compound, space group, system, method, result, measured
Hf₃PdPt₂In₂Al, Amm2, -, DFT-r2SCAN, energy above the convex hull 1 meV/atom; energy of cohesion 5.64 eV per atom; density of states at the Fermi level 0.22 per eV per atom; unenhanced Sommerfeld coefficient γ 4.77 mJ/(mol K²); density 12.81 g/cm³; formation energy E_f calculated with spin–orbit coupling (SOC) -0.872 eV per atom, -
NbCoSi, P6̄2m, -, PBEsol+DMFT, Sommerfeld coefficient 6.852 mJ/(mol K²), -
chalcopyrite LiInTe2, I-42d, -, r2SCAN+rVV10, entropy of lattice vibrations at 50 K 33.6 J/(mol K); entropy of lattice vibrations at 100 K 71.2 J/(mol K); entropy of lattice vibrations at 200 K 125.2 J/(mol K); entropy of lattice vibrations at 298 K 161.6 J/(mol K); entropy of lattice vibrations at 600 K 228.8 J/(mol K); entropy of lattice vibrations at 1000 K 279.2 J/(mol K), -
ordered Zr₀.₅Ti₀.₅Co₃Al₂, I4/mmm, -, PBEsol+DMFT, Sommerfeld coefficient 23.322 mJ/(mol K²), -
ordered Ba₀.₂₅Sr₀.₇₅O, Cmmm, -, DFT-r2SCAN, heat capacity at constant volume (50 K) 11.4 J/(mol K); heat capacity at constant volume (100 K) 27.2 J/(mol K); heat capacity at constant volume (200 K) 41.0 J/(mol K); heat capacity at constant volume (298 K) 45.4 J/(mol K); heat capacity at constant volume (600 K) 48.6 J/(mol K); heat capacity at constant volume (1000 K) 49.4 J/(mol K), -
Cd₁₁Zn₄AlPTe₁₅, Cm, element: P, "r2SCAN, harmonic, at constant volume", isochoric heat capacity at 298 K from r2SCAN harmonic lattice dynamics 771 J/(mol K), -
MgIn₂F₈, C2/m, -, DFT-r2SCAN, entropy of lattice vibrations at 50 K 19 J/(mol K); entropy of lattice vibrations at 100 K 68 J/(mol K); entropy of lattice vibrations at 200 K 173 J/(mol K); entropy of lattice vibrations at 298 K 257 J/(mol K); entropy of lattice vibrations at 600 K 431 J/(mol K); entropy of lattice vibrations at 1000 K 568 J/(mol K), -
LiCuIn₂Te₄, I4̄2m, element: Cu, "r2SCAN+rVV10, harmonic, at constant volume", isochoric heat capacity at 298 K from r2SCAN harmonic lattice dynamics 189.6 J/(mol K), -
La₂TiRh₄P₃, P4̄m2, -, DFT-r2SCAN, energy above the convex hull 84 meV/atom; energy of cohesion 5.63 eV per atom; density of states at the Fermi level 0.61 per eV per atom; unenhanced Sommerfeld coefficient γ 14.4 mJ/(mol K²); density 7.99 g/cm³, -
RuNiAu2, P4mm, -, PBEsol+DMFT, Sommerfeld coefficient 14.492 mJ/(mol K²), -
Ca₃Rh₄Ga₂, C2/m, -, DFT-r2SCAN, energy above the convex hull 79 meV/atom; energy of cohesion 4.34 eV per atom; density of states at the Fermi level 0.43 per eV per atom; unenhanced Sommerfeld coefficient γ 9.27 mJ/(mol K²); density 6.12 g/cm³, -
Fe₂Pt₅, C2/c, -, DFT-r2SCAN, energy above the convex hull 64 meV/atom; energy of cohesion 5.63 eV per atom; density of states at the Fermi level 0.68 per eV per atom; unenhanced Sommerfeld coefficient γ 11.27 mJ/(mol K²); density 17.59 g/cm³; formation energy E_f calculated with spin–orbit coupling (SOC) -0.221 eV per atom, -
Co₃Pt₃Ni₂, Immm, -, PBEsol+DMFT, Sommerfeld coefficient 137.12 mJ/(mol K²), -
2H-ZnSe, -, pressurized to 3 GPa, DFT-PBEsol, lowest zone-centre optic mode frequency (negative when imaginary) 43.97 cm-1; mean coefficient of linear thermal expansion at T = 300 K 4.651 ppm/°C; linear thermal expansivity normal to the c-axis at 300 K 4.786 ppm/°C; CTE ∥ c at 300 K 4.381 ppm/°C; average Grüneisen parameter at 300 K 0.601; heat capacity Cp at 300 K 47.10 J/(mol K), "ZnSe (F-43m) at ambient pressure: linear thermal expansion coefficient 7.1 10⁻⁶/K (273 K), linear thermal expansion coefficient 7.8 10⁻⁶/K (300 K, handbook value), heat capacity 49 J/(mol K) (polycrystal, CVD); ZnSe (sphalerite, F-43m) at ambient pressure: linear thermal expansion coefficient 7.1 10⁻⁶/K; ZnSe (zincblende, F-43m) at ambient pressure: Grüneisen parameter 0 (low-temperature limit, from thermal expansion)"
ZnIn₂GeN₄, I4̄2m, -, "r2SCAN, harmonic, at constant volume", isochoric heat capacity at 298 K from r2SCAN harmonic lattice dynamics 148.8 J/(mol K), -
CoPt₂Pd₂, I4/mmm, pressurized to 15 GPa, PBEsol+DMFT, Sommerfeld coefficient 39.935 mJ/(mol K²), -